{"formula": "orthorhombic PbSiGe2", "sg": "Pmm2, orthorhombic", "xc": "HISS", "calculated band gap [eV]": 0.00}
{"formula": "monoclinic YMn5Al7", "sg": "Cm, monoclinic", "xc": "r²SCAN", "calculated band gap [eV]": 0.00}
{"formula": "monoclinic Zr2VS4", "sg": "C2/m, monoclinic", "xc": "r²SCAN", "calculated band gap [eV]": 0.00}
{"formula": "trigonal CoFe", "sg": "P-3m1, trigonal", "measured": "CoFe (phase not stated): band gap 0 eV (metallic, no gap)", "xc": "LDA", "remark": "not the ground state", "calculated band gap [eV]": 0.00}
{"formula": "orthorhombic Mn6GaSn2Si3", "sg": "Cmmm, orthorhombic", "case": "under 16 GPa", "xc": "HSE06", "remark": "doubtful: the cell isn't fully relaxed", "calculated band gap [eV]": 0.00}
{"formula": "orthorhombic La2ZnScSe5", "sg": "Cmc2_1, orthorhombic", "xc": "HSE06", "calculated band gap [eV]": 0.00}
{"formula": "orthorhombic SnO", "sg": "Pmn2_1, orthorhombic", "measured": "SnO (P4/nmm): band gap 0.7 eV", "xc": "B3PW91", "calculated band gap [eV]": 2.52}
{"formula": "monoclinic AuAsOSe", "sg": "P2_1, monoclinic", "xc": "r²SCAN", "calculated band gap [eV]": 1.98}
{"formula": "rhombohedral Ba2SrLu4O9", "sg": "R32, rhombohedral", "case": "under 15 GPa", "xc": "HSE06", "calculated band gap [eV]": 4.91}
{"formula": "tetragonal CdZn2HgSe4", "sg": "I-4, tetragonal", "xc": "TASK", "calculated band gap [eV]": 1.68}
{"formula": "RuPt3", "case": "film, in (110) orientation,, parent-cubic {100} orientation, thickness of about 10 Å, with replacement of the outermost platinum by gold", "xc": "HSE06", "calculated band gap [eV]": 0.00}
{"formula": "tetragonal LaMgRhSi2", "sg": "I-4m2, tetragonal", "xc": "HSE06", "calculated band gap [eV]": 0.00}
{"formula": "monoclinic Nb15MoO40F", "sg": "C2, monoclinic", "xc": "r²SCAN", "calculated band gap [eV]": 2.35}
{"formula": "orthorhombic CsYHgSe3", "sg": "Cmcm, orthorhombic", "case": "r2SCAN+rVV10 optimized structure", "measured": "band gap 2.54 eV (single crystal, (001) face, single-crystal optical absorption)", "xc": "B3LYP", "calculated band gap [eV]": 2.67}
{"formula": "rhombohedral Ga2Al3N3P2", "sg": "R3m, rhombohedral", "xc": "WC", "calculated band gap [eV]": 0.00}
{"formula": "orthorhombic In2TeMoO8", "sg": "Cmmm, orthorhombic", "xc": "HISS", "remark": "doubtful", "calculated band gap [eV]": 2.63}
{"formula": "tetragonal SrHfPdAs2", "sg": "I-4m2, tetragonal", "xc": "HSE06", "calculated band gap [eV]": 0.35}
{"formula": "monoclinic K6Cu2O5", "sg": "C2/m, monoclinic", "xc": "r²SCAN", "calculated band gap [eV]": 0.84}
{"formula": "tetragonal MgMn(SeO4)2", "sg": "I-4m2, tetragonal", "xc": "r²SCAN+U", "calculated band gap [eV]": 3.07}
{"formula": "beta-V2O5", "measured": "V2O5 (Pmmn): band gap 2.23 eV", "xc": "PBE0", "calculated band gap [eV]": 3.64}
{"formula": "orthorhombic LaYTiO5", "sg": "Pnma, orthorhombic", "xc": "HSE06", "calculated band gap [eV]": 5.24}
{"formula": "tetragonal MgHgC4N4S4", "sg": "I-4, tetragonal", "xc": "HSE06", "calculated band gap [eV]": 3.61}
{"formula": "lacunar spinel GaMo4S8", "sg": "F-43m, cubic", "case": "r2SCAN-optimized structure", "xc": "B3LYP", "calculated band gap [eV]": 1.27}
{"formula": "orthorhombic Sr3Ga2Si", "sg": "Pnma, orthorhombic", "xc": "r²SCAN", "calculated band gap [eV]": 0.00}
{"formula": "NbPdS2", "sg": "P63/mmc", "xc": "HSE06", "calculated band gap [eV]": 0.00}
{"formula": "monoclinic Sr2PdMoO6", "sg": "C2/m, monoclinic", "xc": "HSE06", "calculated band gap [eV]": 2.46}
{"formula": "trigonal Fe3GaSi2", "sg": "P-3m1, trigonal", "xc": "r²SCAN", "calculated band gap [eV]": 0.00}
{"formula": "orthorhombic BaLa2CrO5", "sg": "Immm, orthorhombic", "xc": "HSE06", "calculated band gap [eV]": 1.27}
{"formula": "hexagonal Ni2SnSb", "sg": "P-6m2, hexagonal", "xc": "PBEsol", "calculated band gap [eV]": 0.00}
{"formula": "monoclinic Sr2Ag2Bi2Se3S3", "sg": "Pm, monoclinic", "case": "(1,1) superlattice", "xc": "LDA", "calculated band gap [eV]": 0.77}
{"formula": "ScGaAl2N4", "sg": "P3m1", "xc": "PBEsol", "calculated band gap [eV]": 2.92}
{"formula": "tetragonal Zn3MnS4", "sg": "I-42m, tetragonal", "xc": "r²SCAN", "calculated band gap [eV]": 2.49}